Computed values

crystal; symmetry; system; measured; functional; average volume per atom [Å³ per atom]
ZnGeP2; #39; -; ZnGeP2 (I-42d): volume = 20.05 Å³/atom (diffraction); GGA-PBEsol; 19.9
TiMgN2; #141; -; -; MACE-MPA-0 (machine-learned potential); 9.9
FeCs2Cl4; #139; -; -; r2SCAN+U+rVV10; 30.6
InGa5As6; P-4m2; -; -; GFN1-xTB (tight binding); 24.2
PbNa2P2O7; #2; -; volume = 13.46 Å³/atom (diffraction); r²SCAN; 13.2
SrHg4As2; #166; -; -; r²SCAN; 25.5
Cd5TiSc4; #123; under biaxial strain of +1% in the (110) plane; -; GGA-PBEsol; 20.8
LaUPu2O8; Pmmm; -; -; r²SCAN; 13.6
AsS2; #194; -; -; r2SCAN+D3(BJ); 19.0
Zn2TiGeN4; I-4; -; -; r²SCAN; 11.7
MgS; #216; -; MgS (Fm-3m): volume = 17.61 Å³/atom (diffraction); revPBE+D3; 22.0
Zn4STe3; #121; -; -; HSE; 26.4